| crystal | symmetry | system | functional | result | measured |
|---|---|---|---|---|---|
| CMo2 | P-3m1 | +0.75% biaxial strain in the (10-10) plane | hybrid DFT (HSE06) | lowest ω_opt(Γ) (< 0 if imaginary) 195.9 cm⁻¹ | - |
| Cu3BiO6 | Cmmm | - | SevenNet-l3i5 (machine-learned potential) | lowest ω_opt(Γ) (< 0 if imaginary) -169.4 cm⁻¹ | - |
| Pd₃W | #139 | +2% [110] uniaxial strain | DFT (r2SCAN) | lowest ω_opt(Γ) (< 0 if imaginary) 106.8 cm⁻¹ | - |
| GeO2 | Pna21 | - | DFT (PBEsol) | lowest ω_opt(Γ) (< 0 if imaginary) 85.07 cm⁻¹ | - |
| W₄SeTe₇ | #8 | +0.8% [001] uniaxial strain | rVV10 | lowest ω_opt(Γ) (< 0 if imaginary) 20.48 cm⁻¹ | - |
| ZrHf₂S₄Te₂ | #156 | external pressure of 2 GPa | r²SCAN+D3(BJ) | lowest ω_opt(Γ) (< 0 if imaginary) 24.08 cm⁻¹ | - |
| SiSn | #166 | - | DFT (PBEsol) | lowest ω_opt(Γ) (< 0 if imaginary) 50.45 cm⁻¹ | - |
| BaZnS2 | R-3m | - | DFT (PBEsol) | lowest ω_opt(Γ) (< 0 if imaginary) 78.53 cm⁻¹; average ε_∞ 3.739; isotropically averaged refractive index n(λ → ∞) 1.934; birefringence Δn (n_e − n_o) 0.282 | - |
| RuRhAu2 | I-4m2 | - | SevenNet-0 (machine-learned potential) | lowest ω_opt(Γ) (< 0 if imaginary) -81.49 cm⁻¹ | - |
| YLaNa₂Se₄ | #10 | - | DFT (r2SCAN) | lowest ω_opt(Γ) (< 0 if imaginary) 62.77 cm⁻¹; average ε_∞ 5.343; isotropically averaged refractive index n(λ → ∞) 2.311 | - |
| Sc₄SbS₄ | #87 | - | SevenNet-0 (machine-learned potential) | lowest ω_opt(Γ) (< 0 if imaginary) 70.83 cm⁻¹ | - |
| Ba₂HFCl₂ | #115 | at the lattice parameters of Sr₂HFCl₂ | DFT (PBEsol) | lowest ω_opt(Γ) (< 0 if imaginary) 86.56 cm⁻¹; average ε_∞ 3.812; isotropically averaged refractive index n(λ → ∞) 1.952; birefringence Δn (n_e − n_o) 0.005 | - |
| InZnCuTi | #47 | - | DFT (r2SCAN) | lowest ω_opt(Γ) (< 0 if imaginary) 80.33 cm⁻¹ | - |
| Sb₂Se₂Te | #166 | uniaxial [11-20] strain of -3%, laterally clamped | rVV10 | lowest ω_opt(Γ) (< 0 if imaginary) 47.20 cm⁻¹ | - |
| AuSrP | #119 | - | hybrid DFT (HSE06) | lowest ω_opt(Γ) (< 0 if imaginary) 55.98 cm⁻¹ | - |
| Al₂NbTi₃ | #164 | - | DFT (PBEsol) | lowest ω_opt(Γ) (< 0 if imaginary) 96.13 cm⁻¹ | - |
| Cu₂SrTe₂ | #139 | - | HSE12s+SOC | lowest ω_opt(Γ) (< 0 if imaginary) 51.03 cm⁻¹ | - |
| ceria (CeO2) | Fm-3m | +4.5% shear strain between [001] and [110] | DFT (r2SCAN) | lowest ω_opt(Γ) (< 0 if imaginary) 258.6 cm⁻¹; average ε_∞ 6.898; isotropically averaged refractive index n(λ → ∞) 2.627 | unstrained CeO2 (fluorite, Fm-3m): electronic permittivity 5.31, refractive index 2.2 (infrared) |
| Ni₂RuMo | #25 | - | DFT (PBEsol) | lowest ω_opt(Γ) (< 0 if imaginary) 124.2 cm⁻¹; dimensionless electron–phonon coupling λ_el-ph 0.448; electron mean free path at room temperature 4.021 nm | - |
| Cu3Au-type Cu₃Pt | - | under biaxial strain of +2.4% in the (001) plane | AM05 | lowest ω_opt(Γ) (< 0 if imaginary) 129.0 cm⁻¹ | - |
| PbZnBeTe₃ | #9 | - | hybrid DFT (HSE06) | lowest ω_opt(Γ) (< 0 if imaginary) 29.75 cm⁻¹ | - |
| AlGa₂InSb₄ | #8 | - | DFT (PBEsol) | lowest ω_opt(Γ) (< 0 if imaginary) 35.64 cm⁻¹ | - |
| rhombohedral WS₂ | - | external pressure of 2 GPa | r²SCAN+D3(BJ) | lowest ω_opt(Γ) (< 0 if imaginary) 304.5 cm⁻¹; Tr(κ_L)/3 at room temperature 134.2 W/m·K; 300 K lattice thermal conductivity (LTC) transverse to the c axis 197.6 W/m·K; κ_ph ∥ c at room temperature 7.342 W/m·K; average lattice thermal conductivity of the isotopically pure crystal at room temperature 188.9 W/m·K | WS2 (P63/mmc) at ambient pressure: thermal conductivity 53 W/(m K) (bilayer), thermal conductivity 124 W/(m K) (in the basal plane, 295 K), thermal conductivity 1.7 W/(m K) (along c, 295 K) |
| V₂GaYO₈ | #82 | - | DFT (PBEsol) | lowest ω_opt(Γ) (< 0 if imaginary) -61.31 cm⁻¹; average ε_∞ 6.013; isotropically averaged refractive index n(λ → ∞) 2.452; birefringence Δn (n_e − n_o) -0.191 | - |
| SiCl3 | R-3 | at 8 GPa | PBEsol+D3 | lowest ω_opt(Γ) (< 0 if imaginary) 69.43 cm⁻¹ | - |
| GaCuMg₂Se₄ | #121 | - | PET-OMat-S (machine-learned potential) | lowest ω_opt(Γ) (< 0 if imaginary) 66.69 cm⁻¹ | - |
| SnTaTi₂ | #40 | - | DFT (PBEsol) | lowest ω_opt(Γ) (< 0 if imaginary) 70.39 cm⁻¹ | - |
| AgCa | #63 | at the lattice parameters of YAg | hybrid DFT (HSE06) | lowest ω_opt(Γ) (< 0 if imaginary) 81.39 cm⁻¹ | - |
| Pd₂Ca₃ | #71 | - | PET-OMAD-S (machine-learned potential) | lowest ω_opt(Γ) (< 0 if imaginary) 64.64 cm⁻¹ | - |
| HfScNO₂ | #24 | - | MACE-MPA-0 (machine-learned potential) | lowest ω_opt(Γ) (< 0 if imaginary) -33.51 cm⁻¹ | - |
| GeSiC2 | P-6m2 | +0.5% uniaxial strain along [11-20] | r²SCAN+D3(BJ) | lowest ω_opt(Γ) (< 0 if imaginary) 42.14 cm⁻¹ | - |
| Fe₆SiGe₂ | #189 | - | DFT (r2SCAN) | lowest ω_opt(Γ) (< 0 if imaginary) 72.70 cm⁻¹ | - |